Computed values

[DD-r²SCANH] CaO6Pb2Te (C2/m): calculated band-gap energy = 4.44 eV
[r2SCAN meta-GGA] Sr3Sn4Bi (I4/mcm): elastic stiffness constant C11 = 66.8 GPa, elastic stiffness constant C12 = 26.7 GPa, elastic stiffness constant C13 = 12.3 GPa, elastic stiffness constant C33 = 64.8 GPa, elastic stiffness constant C44 = 4.1 GPa, elastic stiffness constant C66 = 28.5 GPa
[HSE06 hybrid DFT] TlV3O8 (P21/m): calculated band-gap energy = 3.07 eV
[r²SCAN+U] O6Se2V (P4cc): formation energy = -1.39 eV per atom
[r2SCAN meta-GGA] Al2CaLa (Amm2): calculated band-gap energy = 0.00 eV
[r2SCAN meta-GGA] K2B10O14(OH)4·H2O (P-1): r2SCAN band gap before spin-orbit correction = 6.61 eV
[r2SCAN meta-GGA] NaCl-type GdS: calculated band-gap energy = 0.00 eV
[r2SCAN meta-GGA] Cu2NiSiS4 (Fmm2), at 600 K: grain-interior phonon thermal conductivity parallel to a at 100 nm grain size = 2.1 W/m·K, intragrain lattice thermal conductivity along b for a grain size of 100 nm = 2.2 W/m·K, lattice contribution to the thermal conductivity along c within one grain of size 100 nm = 1.8 W/m·K
[r2SCAN meta-GGA] PbS4Sc2 (Pnma): mean atomic volume = 21.7 Å^3/atom; vs observed: volume 21.40 Å³/atom (diffraction)
[r2SCAN meta-GGA] Zr2Ge (I4/mcm): incompressibility = 127 GPa
[r²SCAN+U] O3SrV (P-1): vibrational free energy at 50 K = 64 meV/atom, vibrational free energy at 100 K = 62 meV/atom, vibrational free energy at 200 K = 51 meV/atom, vibrational free energy at 298 K = 32 meV/atom, vibrational free energy at 600 K = -62 meV/atom, vibrational free energy at 1000 K = -241 meV/atom
[GGA-PBEsol] Ba2LaO6Zr (C2/m), -2.4% uniaxial strain along [010], other dimensions held: average DOS within approximately ±0.2 eV of the Fermi level = 0.894 states/eV per atom, ΔE vs. the undeformed cell = 4.975 meV/atom, uniaxial stress (tension positive) = -4.285 GPa